Simulation summary

Ra2OsO6 (Fm-3m)
functional: r2SCAN
formation energy: -2.04 eV atom⁻¹

kesterite Ag₂ZnGeSe₄, p-type transport
functional: HSE06+SOC
absolute Seebeck coefficient S(T = 300 K) at doping level N = 1e+18 cm⁻³: 441 μV K⁻¹
absolute Seebeck coefficient S(T = 300 K) at doping level N = 1e+19 cm⁻³: 256 μV K⁻¹
absolute Seebeck coefficient S(T = 300 K) at doping level N = 1e+20 cm⁻³: 125 μV K⁻¹
absolute Seebeck coefficient S(T = 300 K) at doping level N = 1e+21 cm⁻³: 57 μV K⁻¹

Mo2C on AlN(10-10)
functional: r2SCAN
specific interface energy γi: 2.80 J m⁻²

Se5 Sn1 Y5 (C2/m)
functional: r²SCAN+rVV10
elastic stiffness C44: 28.2 GPa
elastic stiffness C55: 51.4 GPa
elastic stiffness C66: 28.4 GPa
elastic stiffness C15: -14.2 GPa
elastic stiffness C25: 0.5 GPa
elastic stiffness C35: 18.3 GPa

Am1 Fr4 O5 (C2)
functional: r²SCAN shifted to the HSE06 gap
long-wavelength index of refraction: 1.92
electronic contribution to the dielectric constant: 3.68
n at 589 nm: 2.00
long-wavelength refractive-index anisotropy: 0.130
birefringence at 589 nm: 0.156
photon energy at which the direct absorption coefficient reaches 1 μm⁻¹: 2.27 eV

Cu2 Si2 U1 (P4/nmm)
functional: PBEsol
electronic density of states near the Fermi level (within about 0.2 eV): 1.543 states/eV per atom
spin polarization P close to the Fermi level: 79.16 %
largest atomic spin magnetic moment: 1.884 μB
lab value: Cu2 Si2 U1 (I4/mmm): ordered moment 2 μB (for U, neutron powder diffraction)

Cd2Hg3Te5 (Imm2), (100) surface, 9.2 Å film
functional: Stillinger-Weber (force field)
surface formation energy: 0.49 J m⁻²

Hf3 P4 V1 (P3m1)
functional: TM
volume per atom: 16.6 Å³/atom

Au1 Ba2 Pd1 (P4/mmm)
functional: r2SCAN
reflectivity at 450 nm: 53 %
reflectivity at 550 nm: 44 %
reflectivity at 633 nm: 44 %
reflectivity at 650 nm: 45 %

zirconium mononitride (ZrN) (P6₃/mmc)
functional: PBEsol
volume per atom: 11.8 Å³/atom
lab value: ZrN (Fm-3m): volume 11.99 Å³/atom (diffraction)

Ca6 N2 Se3 (R-3c)
functional: r2SCAN
electron DOS effective mass: 0.31 m0
CB effective density of states at 300 K: 4.3e+18 per cm³
energy of the next conduction band above the lowest one: 0.21 eV
effective mass (holes): 0.86 m0
hole density-of-states effective mass: 1.1 m0
effective density of states for holes at T = 300 K: 2.7e+19 per cm³

C₂₆H₃₄Cl₂N₆O₄ (P-1)
functional: r²SCAN+rVV10
H–O nearest-neighbor distance: 0.97 Å
H–N nearest-neighbor distance: 1.03 Å
C–H nearest-neighbor distance: 1.08 Å
C–N nearest-neighbor distance: 1.32 Å
shortest C–C distance: 1.36 Å
H–Cl nearest-neighbor distance: 2.16 Å

Ru4 Sn1 Ta2 Zn1 (P4/mmm)
functional: HSE06
volume per atom: 15.0 Å³/atom

Cu1 Ga2 La1 Rh1 (P4/nmm)
functional: r2SCAN
plasma energy ħω_p: 4.59 eV
√⟨v_F²⟩: 4.53 ×10⁵ m/s
ρλ: 11.4 ×10⁻¹⁶ Ω m²
smallest principal plasma frequency: 3.12 eV
plasma frequency along the direction where it is highest: 5.17 eV
product of bulk resistivity and mean free path (ρ0λ) along the optimal axis: 8.94 ×10⁻¹⁶ Ω m²

Sr5Au2In (I4/mcm)
functional: r2SCAN
formation energy: -0.61 eV atom⁻¹

MgCu2SiTeS3 (Pmn21)
functional: PBEsol
volume per atom: 20.2 Å³/atom

Au2 Ga1 Mg2 (P4/mbm)
functional: PET-MAD-S 1.6 (machine-learned potential)
remark: without LO-TO splitting
highest-frequency Γ mode without LO–TO splitting: 278 cm^-1

V3Ru4Ge (R-3m)
functional: r2SCAN
K: 249 GPa

manganese nickel nitride antiperovskite
functional: r2SCAN
3d-projected electron count per Mn site in the occupied bands: 5.5
Mn 3d-band center vs. EF (occupied states): -3.12 eV
3d-projected electron count per Ni site in the occupied bands: 8.9
Ni 3d-band center vs. EF (occupied states): -1.62 eV
2p-projected electron count per N site in the occupied bands: 4.4
N 2p-band center vs. EF (occupied states): -6.57 eV

K2 Nb3 O9 Rb1 (P3m1)
functional: PBEsol
GH: 43.32 GPa
VRH-averaged elastic modulus E: 116.3 GPa
frequency of the highest optical mode at Γ in the computed cell: 860.4 cm^-1
mixing energy relative to KNbO₃ and RbNbO₃ in the R3m structure: 1.682 meV atom⁻¹
Voigt-Reuss-Hill Poisson ratio ν_VRH: 0.343
longitudinal wave velocity of the polycrystalline aggregate: 6.027 km/s

Na4 P3 (Cmcm)
functional: r2SCAN
visible light transmittance of a 10 nm film: 79 %
hyperbolic bandwidth: 0.96 eV
mean imaginary dielectric constant ε₂ due to interband transitions at wavelengths of 800 to 2500 nm: 1.1

DyVO4 (I41/amd), electrons
functional: r²SCAN+SOC
absolute Seebeck coefficient S(T = 600 K) at doping level N = 1e+18 cm⁻³: -607 μV K⁻¹
absolute Seebeck coefficient S(T = 600 K) at doping level N = 1e+19 cm⁻³: -409 μV K⁻¹
absolute Seebeck coefficient S(T = 600 K) at doping level N = 1e+20 cm⁻³: -218 μV K⁻¹
absolute Seebeck coefficient S(T = 600 K) at doping level N = 1e+21 cm⁻³: -73 μV K⁻¹

Pb2 S4 Zr1 (Pbam)
functional: r²SCAN+rVV10
formation energy: -1.14 eV atom⁻¹

BaCa2Ag6 (P6/mmm)
functional: r2SCAN
ρλ along the worst axis: 25.1 ×10⁻¹⁶ Ω m²

CuScₓGa₁₋ₓO₂ (x = 0.5) (R-3m), chemically disordered alloy
functional: HSE06
calculated band gap with SOC: 3.07 eV
calculated minimum direct band gap over the sampled k-points: 3.82 eV
calculated bandgap bowing coefficient b: 0.82 eV

zinc-blende gallium(III) arsenide, boron interstitial migration, singly negative
functional: RPA+ on HSE06's orbitals
activation energy for 3D migration: 0.86 eV

Sn(100) on MgO(110) (rock salt structure)
functional: r²SCAN+rVV10 with HSE06 band edges
Schottky barrier to the conduction band: 2.92 eV

Ni1 Y1 Zn4 (R3m), using the YPdZn₄ cell parameters
functional: r2SCAN
minimum optical phonon frequency ω_min at the Γ point (imaginary modes negative): 66.11 cm^-1

Nb1 Rh1 Ta2 (P4/mmm)
functional: LDA (VWN)+SOC
electronic density of states near the Fermi level (within about 0.2 eV): 0.789 states/eV per atom
mean magnitude of the group velocity on the Fermi surface: 3.768 10⁵ m/s

Ca2Ir2Ga3Sn (Cm)
functional: r2SCAN
unscreened Drude plasma frequency ħω_p: 4.50 eV
minimum principal-axis bare plasma energy ħω_p,min: 2.86 eV
lowest plasmon frequency: 14.31 eV
LSPR quality factor −ε′/ε″ (λ = 633 nm): 0.40
αs (opaque sample): 43 %
visible light transmittance of a 10 nm film: 37 %

Ag2 Ge1 S3 (Cc), biaxial ε∥ = +0.5%, (010) plane
functional: PET-OMAD-S (machine-learned potential)
minimum optical phonon frequency ω_min at the Γ point (imaginary modes negative): 29.49 cm^-1

O7 Si2 Sr1 Zr1 (P2₁/c)
functional: r2SCAN
ratio of bulk to shear moduli (K/G): 1.99
longitudinal sound velocity: 6.78 km/s
transverse wave speed cT: 3.72 km/s
Debye velocity: 4.14 km/s
T_Debye: 519 K
theoretical minimum κL: 1.4 W/(m·K)